crystal & space group & case & theory & remark & result & experiment \\
\hline
a-ZrO$_2$–Pt interface & - & - & DFT-r2SCAN & a learned potential made the glass & vacuum work function of the electrode cleaved from the insulator 5.36 eV; unrelaxed work of adhesion 1.41 J/m2 & - \\
KVSe$_2$O$_8$ & C2/m & on the lattice of KVS2O8 & SCAN & - & maximum local spin moment 1.794 Bohr magnetons & - \\
Ti$_2$RuPt & Cmcm & - & DFT-r2SCAN & - & Ru NQCC (absolute value) 14.8 MHz; highest-frequency Ru NQR line 4.33 MHz & - \\
SrCaRu2Si4 & Pm & - & DFT-r2SCAN & - & minimum ruthenium–silicon bond distance d$_{min}$ 2.35 Å; minimum calcium–silicon bond distance d$_{min}$ 3.01 Å; minimum strontium–silicon bond distance d$_{min}$ 3.10 Å & - \\
TeAsBr & P6$_3$mc & on the lattice of TeAsCl & DFT (LDA) & - & lowest zone-centre optic mode frequency (negative when imaginary) 37.27 1/cm & - \\
wolframite-type ScTaO$_4$ & P2/c & substitutional cobalt impurity at the scandium site & r2SCAN with HSE06 band edges & - & E$_{ZPL}$ (electron capture, initial charge 0) 3.50 eV; Franck–Condon shift for electron capture at charge 0 0.74 eV; mean energy of the phonons coupled to electron capture by a center of charge 0 77 meV; lower-bound estimate of the Huang–Rhys parameter S for electron trapping in charge state 0 9.6; classical electron capture barrier for charge state 0 2.57 eV; vertical emission energy for radiative electron capture by the 0 state 2.76 eV & - \\
Y2SnAs & R-3m & - & r2SCAN+rVV10 & - & ρλ product along the least favorable axis 79.6 ×10⁻¹⁶ Ω m² & - \\
Ca(SCN)2 & C2/c & - & DFT-HSE06 & - & calculated minimum direct energy gap 4.76 eV; calculated SOC-corrected band gap 4.59 eV & - \\
YAu$_{11}$Ga & C2/m & - & DFT-r2SCAN & - & E$_f$ -0.22 eV atom⁻¹ & - \\
C$_7$H$_{10}$Al$_3$FNO$_{12}$P$_3$ & P$\bar{1}$ & fluorine vacancy, in equilibrium with the phases into which the crystal would decompose & r2SCAN+rVV10 with HSE06 band edges & further charges may be stable & midgap formation energy -0.20 eV & - \\
Ga$_4$AlAs$_3$Sb$_2$ & R3m & -2.4% biaxial strain in the (10-10) plane & PET-OMAD-S+D3(BJ) (machine-learned potential) & - & lowest zone-centre optic mode frequency (negative when imaginary) 28.11 1/cm & - \\
YNiIn & P$\bar{6}$2m & - & r2SCAN+rVV10 & - & mean atomic volume 19.8 Å³/atom & - \\
Fr2NaAsO4 & P2_1/m, monoclinic & - & DFT-r2SCAN & - & E$_f$ -1.83 eV atom⁻¹ & - \\
ScZrRuCo & F-43m & on the lattice of ScZrRuIr & r2SCAN+SOC & - & calculated E$_g$ 0.00 eV & - \\
BaInSiH & P3m1 & - & DFT-PBEsol & - & lowest zone-centre optic mode frequency (negative when imaginary) 100.5 1/cm & - \\
CaAl2S4 & I422 & - & DFT-HSE06 & - & calculated E$_g$ 4.69 eV & CaAl2S4 (Fddd): band gap 4.63 eV (single crystal, 300 K, optical energy gap) \\